According to HSE06, triclinic C7H12Li2O11S (P-1, no. 2) has a calculated bandgap of 3.7 eV.
At the HSE06 level, beta-Li3CrF6 shows a calculated bandgap of 5.8 eV.
At the r2SCAN level, orthorhombic Mg6Pt5Au (Cmmm, no. 65) shows a calculated bandgap of 0.0 eV.
At the HSE06 level, orthorhombic Y2FeSi (Amm2, no. 38) shows a calculated bandgap of 0.0 eV.
According to HSE06, tetragonal CdSnN2 (I-42d, no. 122) has a calculated bandgap of 0.6 eV.
At the HSE06 level, a (100) slab of orthorhombic UBN (Cmcm, no. 63) (slab thickness = 3.5 Å) shows a calculated bandgap of 0.0 eV.
According to HISS, a (100) slab of tetragonal Na2SrCoO4 (I-4, no. 82) (slab thickness = 14.2 Å) has a calculated bandgap of 3.0 eV.
According to HSE06, anti-Ruddlesden–Popper Ca4As2O (I4/mmm) has a calculated bandgap of 1.9 eV.
At the r2SCAN level, cubic HfTaCr4 (F-43m, no. 216) shows a calculated bandgap of 0.0 eV.
At the PBEsol level, trigonal Hg2Be2SeTe3 (P3m1, no. 156) (ε_biax = +0.8% in the (10-10) plane) shows a calculated bandgap of 0.0 eV.
According to HISS, C49-TiSi2 (ε_biax = -1% in the (100) plane) has a calculated bandgap of 0.0 eV. As measured, unstrained TiSi2 (C49, Cmcm) has a band gap of 0 eV (metallic, no gap).
According to r2SCAN+rVV10, rhombohedral AlGeTe (R-3m, no. 166) has a calculated bandgap of 0.9 eV.
At the N12-SX level, trigonal Hf3ZrSe3Te5 (P3m1, no. 156) (external pressure of 3 GPa) shows a calculated bandgap of 0.0 eV.
According to HSE06, triclinic C19H20INO3 (P1, no. 1) has a calculated bandgap of 2.0 eV.
At the HSE06 level, huntite-type DyAl3(BO3)4 (remark: 4f levels left out) shows a calculated bandgap of 7.5 eV.
At the HSE06 level, tetragonal Zr3Au2Cd (P4/mmm, no. 123) (cell parameters taken from Zr3Au2In) shows a calculated bandgap of 0.0 eV.
According to r2SCAN, tetragonal YSc4 (I4/mmm, no. 139) has a calculated bandgap of 0.0 eV.
According to HSE06, Cs2MgCrS4 (Fddd) has a calculated bandgap of 2.4 eV.
At the HSE06 level, a film with its surfaces parallel to the (101) planes of V8Sn (film thickness ~12 Å, {310}-oriented with respect to the parent cubic axes, Ge in place of the outermost Sn) shows a calculated bandgap of 0.0 eV.
At the r2SCAN+U level, La2MoO5 (I4/m) shows a calculated bandgap of 1.4 eV.
At the HSE06 level, tetragonal Si3C2S2 (P-4m2, no. 115) shows a calculated bandgap of 1.1 eV.
At the HSE06 level, CdPuF6 (Fm-3m) shows a calculated bandgap of 4.0 eV.
At the M06-HF level, hexagonal InGaO3 (sheared by +1.5% between the [1-100] and [0001] axes) shows a calculated bandgap of 11.3 eV. Experimentally, unstrained InGaO3 (β-Ga2O3 type, C2/m) has a band gap of 3.3 eV (approximate).
At the HSEsol level, rhombohedral Co4P4Se3S (R3, no. 146) (cell parameters taken from Rh4P4Se3S) shows a calculated bandgap of 1.6 eV.
At the HSE06+D3(BJ) level, hexagonal NbTe2 (P-6m2, no. 187) (uniaxial strain ε = -3% along [1-100]) shows a calculated bandgap of 0.0 eV. In experiments on unstrained NbTe2 (C2/m), the band gap is 0 eV (a metal, no gap).
At the DD-RSH-CAM level, monoclinic C2H2N6O4 (P21/c, no. 14) (external pressure of 3 GPa) shows a calculated bandgap of 6.8 eV.
According to HSE06, cubic K2AcIO6 (Fm-3m, no. 225) has a calculated bandgap of 4.6 eV.
According to HSE06, orthorhombic Tl2Cu2SnS4 (Ibam, no. 72) has a calculated bandgap of 1.0 eV. Measurements on Tl2Cu2SnS4 (Ibam) find a band gap of 1.4 eV (powder).
At the GW (G0W0@r2SCAN) level, Bi4O7 (P-1) (+2% biaxial strain in the (001) plane) shows a calculated bandgap of 2.3 eV. Measurements on unstrained Bi4O7 (P-1) find a band gap of 1.89 eV (optical gap quoted from earlier work).
At the HSE06 level, Sr2Mn2OTe2F2 (I4/mmm) shows a calculated bandgap of 2.4 eV.
At the PBEsol level, La4SnPbO10 (P2/m) shows a calculated bandgap of 1.3 eV.
According to HSE06, rhombohedral ordered Ge0.25Si0.75 (R-3, no. 148) (remark: doubtful) has a calculated bandgap of 0.3 eV.